| Crystal | Space group | Case | Functional | V/N [A^3/atom] | measured |
|---|---|---|---|---|---|
| RhB | P63/mmc | - | HISS | 9.8 | - |
| Cu2Ca | C2/m, #12 | - | r2SCAN meta-GGA | 19.2 | - |
| C15 Ir2Ho | - | - | AM05 | 17.3 | volume = 17.60 Å³/atom (diffraction) |
| NpPtBa2O6 | C2/m, #12 | - | r2SCAN meta-GGA | 16.3 | - |
| CdCa2O3 | Immm, #71 | - | MACE-MPA-0 (machine-learned potential) | 13.9 | - |
| laitakarite (Bi4Se3) | R-3m | - | rVV10 | 31.9 | volume = 30.08 Å³/atom (diffraction) |
| In14Ni3Co6 | C222, #21 | - | DFT-LDA | 17.3 | - |
| GeSi2 | I4_1/amd, #141 | under uniaxial strain of +1% in the [100] direction | PET-OMat-S (machine-learned potential) | 21.5 | - |
| half-Heusler PdMgSb | - | - | r2SCAN+rVV10 | 20.6 | - |
| Ru2Co3Si10 | R-3m | at 2.5 GPa | AM05 | 13.2 | - |
| Nb3Te4 | P6_3/m, #176 | - | vdW-DF-cx | 25.4 | volume = 25.69 Å³/atom (diffraction) |
| Al2TaC3 | P-3m1 | - | HSE06 hybrid DFT | 10.2 | - |
| C14H12CdN8S2 | P-1, #2 | - | r2SCAN+rVV10 | 11.3 | volume = 12.01 Å³/atom (296 K, diffraction) |
| RhCa3 | P6_3/m, #176 | - | r2SCAN meta-GGA | 30.1 | - |
| Cu2BaSi | Cmcm, #63 | - | r2SCAN meta-GGA | 21.1 | - |
| Pb4Ni4Y3 | Immm, #71 | - | r2SCAN+rVV10 | 20.4 | - |